compound	unit cell volume (measured)
ZnH12C4N2Cl4 (P212121, 92 atoms per cell, 120 K, diffraction)	1081 Å³, or 11.75 Å³ per atom
NbB2 (hexagonal, P6/mmm, 3 atoms per cell)	27.29 Å³, or 9.10 Å³ per atom